Within at 0 K, r2SCAN+rVV10, AlAuGeS₄ (I-4, No. 82) is found to have a largest clamped Pockels coefficient r of 4.76 pm/V, a largest clamped n³r of 83.1 pm/V and a clamped n³r over the permittivity along the field in the best direction of 7.80 pm/V.
Hf₂CB (R-3m, No. 166) was studied in DFT-r2SCAN, where its density of states within about 0.2 eV of the Fermi level equals 0.362 states/eV per atom, its mean Fermi velocity equals 6.327 10⁵ m/s, its Drude plasma energy (mean over directions) equals 5.841 eV, its Drude plasma energy (in the basal plane) equals 6.388 eV, its Drude plasma energy (along c) equals 4.557 eV and its resistivity times mean free path, ρλ (mean over directions) equals 10.46 10⁻¹⁶ Ω m².
Within DFT-r2SCAN, CuLi₃ (R-3m, No. 166) is found to have a density of 2.30 g/cm³, an energy above competing phases of 91 meV/atom, a cohesive energy of 2.08 eV/atom and a states at Fermi level of 0.34 per eV per atom.
Within DFT-HSE06, Cd(OH)2 (Cm) is found to have a theoretical band gap of 3.45 eV. Experimentally, Cd(OH)2 (P-3m1) has a band gap of 4.45 eV (nanostructure, 40 nm, optical absorption).
Within DFT-PBEsol, calcite-type NaNO₃ is found to have an energy of formation of -1.06 eV per atom. In the lab, NaNO3 (R-3c) shows a formation enthalpy of -111.54 kcal/mol (soda niter, 298 K).
Within DFT-PBEsol, fluorite-type CoSi₂ (Fm-3m, No. 225) (at 10 GPa) is found to have a resistivity at 300 K of 7.8 μΩ cm. In experiments on CoSi2 (fluorite, Fm-3m) at ambient pressure, the resistivity is 15 μΩ cm (298 K, approximate).
PtBa (Pnma, No. 62) was studied in DFT-r2SCAN, where its density equals 9.35 g/cm³, its energy above competing phases equals 57 meV/atom, its cohesive energy equals 4.70 eV/atom and its states at Fermi level equals 0.06 per eV per atom.
VFe3 (P4/mmm) was studied in DFT-r2SCAN, where its largest atomic moment equals 2.82 μB, its magnetisation equals 1.35 T and its size of the spin polarisation at Fermi level equals 9 %.
Within DFT-PBEsol, PdTe (P6₃/mmc, No. 194) (on the lattice of ScTe) is found to have a mean distance to the nearest neighbour of 2.908 Å and a mean distance from the Pd site to its 6 nearest neighbours of 2.908 Å.
Eu₄H₂O₃ (P-3m1, No. 164) was studied in DFT-PBE, where its net moment equals 3.11 μB per atom.
CdSc₃O (Pm-3m, No. 221) (element: Cd) was studied in PBEsol, harmonic, where its lowest optical phonon at Γ (negative if imaginary) by PBEsol equals 144 cm⁻¹, its highest phonon at Γ without the LO shift by PBEsol equals 466 cm⁻¹, its lowest phonon among the waves that double the cell (negative if imaginary) by PBEsol equals 89 cm⁻¹, its most imaginary phonon (negative, or 0 if there is none) by PBEsol equals 0 cm⁻¹, its top of the phonon spectrum by PBEsol equals 466 cm⁻¹ and its mean phonon frequency by PBEsol equals 232 cm⁻¹.
zinc-blende AlP (F-43m) was studied in DFT-r2SCAN, where its density equals 2.34 g/cm³, its energy above competing phases equals -587 meV/atom and its cohesive energy equals 4.23 eV/atom. In the lab, it shows a density of 2.4 g/cm³ (cubic, 300 K) and a cohesive energy of 4.21 eV per atom (atomisation enthalpy).